pyrite CoS2
functional: RPBE
isotropic shear modulus: 64.6 GPa
isotropic modulus of elasticity E: 162 GPa
isotropic Poisson's ratio: 0.251
C11: 188 GPa
C12: 68.2 GPa
C13: 68.2 GPa

rhombohedral Tl3AsSe3 (R3m, rhombohedral)
functional: RPBE
remark: it relaxed far from the starting structure
isotropic shear modulus: 0.823 GPa
isotropic modulus of elasticity E: 2.16 GPa
isotropic Poisson's ratio: 0.312
C11: 5.2 GPa
C12: 1.6 GPa
C13: 1.2 GPa
experimental value: C11 33.9 GPa (acoustic velocity)

chalcopyrite InCuTe2
functional: HSE06
isotropic shear modulus: 21.5 GPa
isotropic modulus of elasticity E: 55.9 GPa
isotropic Poisson's ratio: 0.298
C11: 64.1 GPa
C12: 37.2 GPa
C13: 37.1 GPa
experimental value: Young's modulus 64 GPa (chalcopyrite, ultrasound), Poisson's ratio 0.313

sphalerite-type CdSe
functional: PBE0
isotropic shear modulus: 16.6 GPa
isotropic modulus of elasticity E: 44.9 GPa
isotropic Poisson's ratio: 0.354
C11: 64.0 GPa
C12: 44.8 GPa
C13: 44.8 GPa
experimental value: CdSe (F-43m): Young's modulus 53 GPa (film, on GaSb (211)B substrate, nanoindentation); CdSe (P63mc): shear modulus 15.3 GPa, Poisson's ratio 0.38 (polycrystal, 295 K, from pulse-echo speeds of sound)

fcc Ca (Fm-3m, cubic)
functional: rev-vdW-DF2
isotropic shear modulus: 7.37 GPa
isotropic modulus of elasticity E: 19.4 GPa
isotropic Poisson's ratio: 0.313
C11: 22.3 GPa
C12: 14.7 GPa
C13: 14.7 GPa
experimental value: shear modulus 7.35 GPa, Young's modulus 19.6 GPa (α (fcc)), Poisson's ratio 0.305 (fcc (A1), 348 K), C11 22.8 GPa (single crystal), C12 18.22 GPa (inelastic neutron scattering)

NaBrO3 (P213)
functional: r²SCANh
isotropic shear modulus: 19.3 GPa
isotropic modulus of elasticity E: 48.4 GPa
isotropic Poisson's ratio: 0.256
C11: 63.3 GPa
C12: 17.9 GPa
C13: 17.9 GPa
experimental value: shear modulus 16.69 GPa (cubic, single crystal, 300 K, Hill average of single-crystal constants, adiabatic, ultrasonic pulse), Poisson's ratio 0.265 (cubic, single crystal, 298 K, Hill average of single-crystal constants, adiabatic, ultrasonic pulse), C11 55.6 GPa (single crystal), C12 19.1 GPa (cubic, single crystal, 298 K)

AlV2C MAX phase (P63/mmc, hexagonal)
functional: PBE0
isotropic shear modulus: 148 GPa
isotropic modulus of elasticity E: 356 GPa
isotropic Poisson's ratio: 0.204
C11: 388 GPa
C12: 83.9 GPa
C13: 126 GPa
experimental value: shear modulus 116 GPa (polycrystal, ultrasonic speeds of sound), Young's modulus 283 GPa (211 MAX phase), Poisson's ratio 0.2 (211 MAX phase)

cadmium telluride (CdTe)
functional: vdW-DF-cx
isotropic shear modulus: 13.0 GPa
isotropic modulus of elasticity E: 35.1 GPa
isotropic Poisson's ratio: 0.354
C11: 50.1 GPa
C12: 35.0 GPa
C13: 35.0 GPa
experimental value: shear modulus 14.2 GPa, Young's modulus 37 GPa (zincblende), Poisson's ratio 0.41 (zincblende), C11 55.7 GPa (zincblende), C12 36.8 GPa (cubic, single crystal)

rocksalt YbS
functional: r²SCAN+D4
isotropic shear modulus: 57.2 GPa
isotropic modulus of elasticity E: 135 GPa
isotropic Poisson's ratio: 0.178
C11: 187 GPa
C12: 11.1 GPa
C13: 11.1 GPa

RuB2-type OsB2
functional: optB86b-vdW
isotropic shear modulus: 167 GPa
isotropic modulus of elasticity E: 425 GPa
isotropic Poisson's ratio: 0.275
C11: 544 GPa
C12: 179 GPa
C13: 127 GPa
experimental value: Young's modulus 410 GPa (polycrystal, nanoindentation)

YB6 (Pm-3m)
functional: rev-vdW-DF2
isotropic shear modulus: 77.4 GPa
isotropic modulus of elasticity E: 202 GPa
isotropic Poisson's ratio: 0.304
C11: 460 GPa
experimental value: Young's modulus 383 GPa

monoclinic LaPO4
functional: AM05
isotropic shear modulus: 49.9 GPa
isotropic modulus of elasticity E: 130 GPa
isotropic Poisson's ratio: 0.298
C11: 237 GPa
C12: 70.7 GPa
C13: 69.1 GPa
experimental value: shear modulus 53 GPa (monazite), Young's modulus 133 GPa (monazite), Poisson's ratio 0.28 (monazite)